DFT results

crystal	symmetry	experiment	functional	visible light transmittance of a 10 nm metal film (DMFT) [%]	PM-phase bandgap E_g in the DMFT calculation of optical spectra [eV]	DMFT optical spectral weight below 0.5 eV relative to band theory [%]	DMFT-calculated linear absorption coefficient for 5000 nm light [per μm]	DMFT reflectance at 5000 nm [%]	solar-weighted absorptance of a smooth, flat surface from dynamical mean-field theory [%]
Fe₄LaSb₁₂	Im3̄, cubic	band gap = 0 eV (a metal, no gap)	r²SCAN+DMFT at 600 K with no U on the anions and a fixed double counting	11	0.0	79	9.1	61	42.7